gray tin (tin) / DFT (PBEsol) (remark: doubtful) / mean density of states in a window of roughly ±0.2 eV centred on EF 0.068 states/eV per atom
hexagonal Sc2Si (space group P6_3/mmc) / DFT (r2SCAN) / mean density of states in a window of roughly ±0.2 eV centred on EF 1.194 states/eV per atom
vacancy-ordered double perovskite Cs2WCl6 (space group Fm-3m) / LAK / mean density of states in a window of roughly ±0.2 eV centred on EF 1.405 states/eV per atom
tetragonal W3Ti2 (space group I4/mmm) / DFT (PBE) / mean density of states in a window of roughly ±0.2 eV centred on EF 1.159 states/eV per atom
B2 MgAu, -2.4% uniaxial strain along [001] / vdW-DF-cx / mean density of states in a window of roughly ±0.2 eV centred on EF 0.275 states/eV per atom / Fermi velocity averaged over the Fermi surface 13.10 10⁵ m/s / intraband plasma frequency ωp (isotropic average) 8.832 eV / in-plane Drude plasma frequency 8.850 eV / intraband plasma energy for polarisation parallel to the c axis 8.794 eV / ρ0λ averaged over transport directions 8.695 10⁻¹⁶ Ω m²
tetragonal TiAgMoAl5 (space group P4/mmm) / DFT (PBEsol) / mean density of states in a window of roughly ±0.2 eV centred on EF 0.530 states/eV per atom / electron spin polarization in an energy window around EF 2.96 % / shear modulus (VRH average) 77.07 GPa / VRH Young's modulus 192.7 GPa / stiffness matrix element C11 207.8 GPa / stiffness matrix element C12 92.31 GPa
trigonal SnSi2C3 (space group P3m1) / rev-vdW-DF2 / mean density of states in a window of roughly ±0.2 eV centred on EF 0.294 states/eV per atom
orthorhombic Si3GeSn2 (space group Imm2) / WC / mean density of states in a window of roughly ±0.2 eV centred on EF 0.079 states/eV per atom
hexagonal nickel monoaluminide (space group P-6m2), on the lattice of AgAl / DFT (r2SCAN) / mean density of states in a window of roughly ±0.2 eV centred on EF 0.605 states/eV per atom / Fermi velocity averaged over the Fermi surface 4.545 10⁵ m/s / largest single-site spin moment (m_max) 0.000 μ_B
tetragonal NiCuAl2 (space group P4/mmm) / DFT (PBE) / mean density of states in a window of roughly ±0.2 eV centred on EF 0.228 states/eV per atom / Fermi velocity averaged over the Fermi surface 9.219 10⁵ m/s
tetragonal Ru2Al3 (space group I4/mmm) / DFT (PBE) / mean density of states in a window of roughly ±0.2 eV centred on EF 0.265 states/eV per atom
cubic potassium (space group Fm-3m) / DFT (PBEsol) / mean density of states in a window of roughly ±0.2 eV centred on EF 0.758 states/eV per atom / Fermi velocity averaged over the Fermi surface 8.115 10⁵ m/s / intraband plasma frequency ωp (isotropic average) 4.224 eV / ρ0λ averaged over transport directions 21.83 10⁻¹⁶ Ω m² / total energy with respect to the body-centered cubic phase -3.11 meV/atom [experiment: K (Im-3m): plasma energy 3.9 eV]
cubic Ti3BPb (space group Pm-3m), on the lattice of Sc3BPb / LDA (VWN) / mean density of states in a window of roughly ±0.2 eV centred on EF 1.073 states/eV per atom / largest single-site spin moment (m_max) 0.000 μ_B
tetragonal NbRuNiSi2 (space group I-4m2) / WC / mean density of states in a window of roughly ±0.2 eV centred on EF 0.546 states/eV per atom
tetragonal NbSiC2 (space group P-4m2) / r²SCAN+SOC / mean density of states in a window of roughly ±0.2 eV centred on EF 0.280 states/eV per atom
monoclinic NiCu2(110) (space group C2/m), 7.4 Å film / DFT (PBE) (remark: doubtful) / mean density of states in a window of roughly ±0.2 eV centred on EF 0.759 states/eV per atom
PtNiZn2, thin (110)-oriented layer, about 9 Å thick ({101} on the underlying tetragonal axes), with Pd for the outermost Ni / DFT-LDA (remark: doubtful) / mean density of states in a window of roughly ±0.2 eV centred on EF 0.323 states/eV per atom
cubic purple plague (space group Fm-3m), on the lattice of AuIn2 / revTPSS / mean density of states in a window of roughly ±0.2 eV centred on EF 0.367 states/eV per atom / Fermi velocity averaged over the Fermi surface 10.24 10⁵ m/s
Ti3CN2 (space group I4/mmm), on the lattice of Zr3CN2 / DFT (PBEsol) / mean density of states in a window of roughly ±0.2 eV centred on EF 0.458 states/eV per atom / intraband plasma frequency ωp (isotropic average) 4.775 eV / in-plane Drude plasma frequency 5.510 eV / intraband plasma energy for polarisation parallel to the c axis 2.774 eV / ρ0λ averaged over transport directions 10.70 10⁻¹⁶ Ω m² / (ρλ)_ab 8.318 10⁻¹⁶ Ω m²
cubic CuNi3(111) (space group Pm-3m), 4.0 Å film / DFT (PBE) / mean density of states in a window of roughly ±0.2 eV centred on EF 1.339 states/eV per atom / electron spin polarization in an energy window around EF -67.49 % / largest single-site spin moment (m_max) 0.587 μ_B
tetragonal Ti2HfC3 (space group I4/mmm) / DFT (r2SCAN) / mean density of states in a window of roughly ±0.2 eV centred on EF 0.125 states/eV per atom / intraband plasma frequency ωp (isotropic average) 3.246 eV / in-plane Drude plasma frequency 3.109 eV / ρ0λ averaged over transport directions 28.75 10⁻¹⁶ Ω m² / (ρλ)_ab 31.23 10⁻¹⁶ Ω m² / product of resistivity and electron mean free path along the c direction 24.82 10⁻¹⁶ Ω m²
D019 Ti3Sn (space group P63/mmc) / DFT (r2SCAN) / mean density of states in a window of roughly ±0.2 eV centred on EF 0.971 states/eV per atom
V (space group Im-3m) / DFT-LDA / mean density of states in a window of roughly ±0.2 eV centred on EF 1.664 states/eV per atom / Fermi velocity averaged over the Fermi surface 4.243 10⁵ m/s
Bi2O2Te (space group R-3m) / PBE+D3(BJ) / mean density of states in a window of roughly ±0.2 eV centred on EF 0.170 states/eV per atom
rhombohedral Hf2CB (space group R-3m), on the lattice of Hf2CN / DFT (r2SCAN) / mean density of states in a window of roughly ±0.2 eV centred on EF 0.358 states/eV per atom / Fermi velocity averaged over the Fermi surface 6.680 10⁵ m/s / intraband plasma frequency ωp (isotropic average) 6.460 eV / in-plane Drude plasma frequency 6.809 eV / intraband plasma energy for polarisation parallel to the c axis 5.699 eV / ρ0λ averaged over transport directions 8.776 10⁻¹⁶ Ω m²
Li (space group Im-3m) / DFT (PBEsol) / mean density of states in a window of roughly ±0.2 eV centred on EF 0.484 states/eV per atom / Fermi velocity averaged over the Fermi surface 8.314 10⁵ m/s / shear modulus (VRH average) 4.17 GPa / VRH Young's modulus 11.33 GPa / stiffness matrix element C11 14.40 GPa / stiffness matrix element C12 12.97 GPa [experiment: shear modulus 4 GPa (298 K, Hill average of elastic constants measured by nanoindentation), Young's modulus 10.7 GPa (298 K, Hill average of elastic constants measured by nanoindentation), C11 13.4 GPa (bcc, single crystal, 195 K, adiabatic), C12 11.44 GPa (bcc, single crystal, 298 K)]
orthorhombic RhCu (space group Pmmn) / WC / mean density of states in a window of roughly ±0.2 eV centred on EF 1.317 states/eV per atom / Fermi velocity averaged over the Fermi surface 2.413 10⁵ m/s
orthorhombic ordered W0.5Mo0.5N (space group Imm2) / DFT (PBE) / mean density of states in a window of roughly ±0.2 eV centred on EF 0.540 states/eV per atom / Fermi velocity averaged over the Fermi surface 5.709 10⁵ m/s
Al2GeI2, sheet, two layers, parallel, I over I / PBE+D3(BJ) / mean density of states in a window of roughly ±0.2 eV centred on EF 0.211 states/eV per atom / interlayer binding energy of the bilayer 0.193 J/m2
orthorhombic V3GeN (space group Cmcm) / WC / mean density of states in a window of roughly ±0.2 eV centred on EF 0.764 states/eV per atom
tetragonal CaNi2P2 (space group I4/mmm) / DFT (r2SCAN) / mean density of states in a window of roughly ±0.2 eV centred on EF 0.420 states/eV per atom / intraband plasma frequency ωp (isotropic average) 4.677 eV / in-plane Drude plasma frequency 4.352 eV / intraband plasma energy for polarisation parallel to the c axis 5.268 eV / ρ0λ averaged over transport directions 12.37 10⁻¹⁶ Ω m² / (ρλ)_ab 13.80 10⁻¹⁶ Ω m²
cubic ScAu2Mg (space group Fm-3m) / DFT-LDA / mean density of states in a window of roughly ±0.2 eV centred on EF 0.495 states/eV per atom / Fermi velocity averaged over the Fermi surface 7.468 10⁵ m/s